C16H15ClN2O6 (P-1) was studied in r2SCAN+rVV10, where its distance between the nearest carbon and chlorine atoms equals 1.73 Å.
Fe2Ga2O5 (P-3m1, no. 164) (spins ferromagnetic) was studied in PBEsol+SOC, where its N(E) within ~0.4 eV of E_F equals 0.415 states/eV per atom, its highest spin magnetic moment among all atomic sites equals 3.651 Bohr magnetons and its magnitude of the largest atomic orbital magnetic moment equals 0.055 Bohr magnetons.
Within DFT-r2SCAN, Cd5HgSe3Te3 (P3m1, no. 156) (remark: without LO-TO splitting) is found to have a highest Γ-point phonon frequency of 191 cm-1.
Within DFT-r2SCAN, CuGaSe4Zn2 (R3m, no. 160) is found to have an occupation n_3d per Cu atom of 9.7, a centroid of the occupied Cu 3d PDOS (E_F = 0) of -2.28 eV, an occupation n_3d per Zn atom of 10, a centroid of the occupied Zn 3d PDOS (E_F = 0) of -8.11 eV, an occupation n_4s per Ga atom of 1.2 and a centroid of the occupied Ga 4s PDOS (E_F = 0) of -8.38 eV.
F-43m GaSb(110) on P-4m2 InGaAs2(100) [zincblende (110)] was studied in r2SCAN+rVV10 (remark: not checked against measurements), where its VBO (film − the substrate) equals 0.55 eV and its CBO (film − the substrate) equals 0.61 eV.
Iridium-193 Mössbauer spectra of Ca2IrRh3Sb4 (P-4m2, no. 115) was studied in DFT-r2SCAN, where its chemical isomer shift of Ir relative to iridium metal equals -0.96 mm/s.
A (0 0 1) slab of ullmannite-type BiIrTe (16.3 Å film) was studied in DFT (LDA), where its E_vac − E_VBM equals 4.89 eV.
Br8OOs2 (C2/m, no. 12) was studied in r2SCAN+rVV10, where its n-type DOS effective mass equals 4.4 m₀, its effective density of states in the conduction band at 300 K equals 2.3e+20 per cm³, its gap to the next-higher conduction band in the same spin channel equals 0.06 eV, its m_h equals 1.5 m₀, its density of states effective mass of holes equals 1.6 m₀ and its valence band effective density of states N_v at 300 K equals 5.1e+19 per cm³.
CoLa5Sn (P4/mmm, no. 123) was studied in DFT-r2SCAN, where its spontaneous magnetization equals 0.079 T and its Fermi-level spin polarization equals 21 %.
Dy11In6Si4 (I4/mmm) was studied in DFT-r2SCAN, where its B_0 equals 72 GPa.
Au4Cu15Ge (P4/mmm, no. 123) was studied in DFT-r2SCAN, where its imaginary part of the interband dielectric function at 3 eV equals 7.7 and its imaginary part of the interband dielectric function at 5 eV equals 5.5.
Hf2Ir3Rh3 (Pmmm, no. 47) was studied in DFT-r2SCAN, where its elastic modulus c11 equals 406 GPa, its elastic modulus c12 equals 216 GPa, its elastic modulus c13 equals 190 GPa, its elastic modulus c22 equals 395 GPa, its elastic modulus c23 equals 201 GPa and its elastic modulus c33 equals 409 GPa.
Y2Ir4Ge3Si (P-4m2) was studied in DFT-r2SCAN, where its width of the hyperbolic region equals 0.00 eV and its average interband ε₂ between 800 and 2500 nm equals 33.
Within r2SCAN+rVV10 with HSE06 band edges, a N substitutional on Se in S3SeSi2 (Cm, no. 8) is found to have a (0/-) CTL above the VBM of 1.05 eV and a (0/-) CTL below the CBM of 2.44 eV.
Within r2SCAN with HSE06 band edges, Hf on SiGe(001) is found to have a Φ_Bn of 0.254 eV and a Φ_Bp of 0.781 eV.
Within r2SCAN+U+rVV10, Br6CrMn (C2/m, no. 12) is found to have an average atomic basin volume of manganese from Bader analysis of 10.8 Å³, an average atomic basin volume of chromium from Bader analysis of 9.9 Å³ and an average atomic basin volume of bromine from Bader analysis of 33.9 Å³.
ZrTi5N6 (C2/m) was studied in DFT-r2SCAN, where its G equals 182 GPa and its Young's modulus equals 450 GPa.
Within DFT-HSE06, GaNbO4 (C2/m, no. 12) is found to have an average volume per atom of 12.4 Å³/atom. In experiments on GaNbO4 (C2), the volume is 12.59 Å³/atom (diffraction).
Within MS2, SmBiW2O9 (Pnma) is found to have an enthalpy of formation of -2.31 eV atom⁻¹.
a potassium tantalate/calcium zirconate heterostructure, (001) orientation, at the in-plane lattice constant of SrTiO3 was studied in a dielectric-dependent hybrid + spin-orbit coupling, where its VBO (first layer − the second layer) equals 0.096 eV, its calculated bandgap of the first layer equals 3.854 eV and its calculated bandgap of the second layer equals 6.229 eV.
Within DFT-r2SCAN, RuTi5 (P4/mmm, no. 123) is found to have a maximum magnetic moment on an individual atom of 0.92 Bohr magnetons, a spontaneous magnetization of 0.00 T, a Fermi-level spin polarization magnitude of 0.00 % and an energy of the lowest non-ferromagnetic order relative to the ferromagnetic state of -44 meV per magnetic atom.
A Cl substitutional on O in Ba2O3Zn (C2/c, no. 15) (site 8f at 0.18 0.33 0.87, in the growth that favours it most) was studied in r2SCAN with HSE06 band edges (remark: further charges may be stable), where its formation energy in the -1 charge state with the Fermi level at the valence band maximum equals 7.06 eV.
Al3CuSc2 (R-3m, no. 166) was studied in DFT-r2SCAN, where its theoretical density equals 3.81 g/cm^3, its E_compound − E_competing phases equals -7 meV per atom, its E_coh equals 4.31 eV atom⁻¹ and its electronic density of states at the Fermi level N(E_F) equals 0.66 per eV per atom.
Ga2STe (R3m, no. 160) (-3% uniaxial strain along [1-100]) was studied in PBEsol+D3(BJ), where its calculated VBM–CBM gap equals 0.24 eV.